First-principles data

europium dicarbide [I4/mmm, No. 139]
functional: HSE12s
net magnetization: 2.33 Bohr magnetons per atom
experimental value: EuC2 (C2/c): saturation moment per atom = 2.233 μB (ceramic, 2.5 K, vibrating sample magnetometry up to 14 T)

Nb2Pd5Pt5 [C2/m, No. 12]
functional: r2SCAN
intensity reflection coefficient at 450 nm: 65 %
intensity reflection coefficient at 550 nm: 63 %
intensity reflection coefficient at 633 nm: 63 %
intensity reflection coefficient at 650 nm: 63 %

NZP-type rubidium zirconium phosphate, nitrogen-on-oxygen substitution, site 36f at 0.05 0.21 0.2, in the growth that favours it most
functional: r²SCAN with HSE06 band edges
energy of formation for net charge 0 with the electron chemical potential at the VBM: 2.43 eV
energy of formation for net charge -1 with the electron chemical potential at the VBM: 5.04 eV

LiBa2GaS4 [P21/m], at 300 K
functional: r²SCAN+rVV10
a-axis lattice thermal conductivity: 0.90 W/(m·K)
κ_L,b: 0.95 W/(m·K)
lattice thermal conductivity along the c axis: 1.1 W/(m·K)

Sr2InPbP [P21/m]
functional: r²SCAN+rVV10
interband contribution to ε_2 at 3 eV: 9.5
interband contribution to ε_2 at 5 eV: 5.5

CsAgAl2Cl8 [P-3, No. 147]
functional: r²SCAN+rVV10 shifted to the HSE06 gap
refractive index n (λ → ∞): 1.69
electronic dielectric constant: 2.86
real part of the complex refractive index at 589 nm: 1.71
Δn (long-wavelength limit): 0.004
optical birefringence at 589 nm: 0.004
V_d: 50

BaLa2(Te3O8)(TeO3)2 [C2/c, No. 15]
functional: r²SCAN shifted to the HSE06 gap
refractive index n (λ → ∞): 2.01
electronic dielectric constant: 4.03
real part of the complex refractive index at 589 nm: 2.06
Δn (long-wavelength limit): 0.083
optical birefringence at 589 nm: 0.091
V_d: 28

Lu2ZrO5 [Cmcm]
functional: r²SCAN shifted to the HSE06 gap
refractive index n (λ → ∞): 1.89
electronic dielectric constant: 3.56
real part of the complex refractive index at 589 nm: 1.92
Δn (long-wavelength limit): 0.040
optical birefringence at 589 nm: 0.042
V_d: 47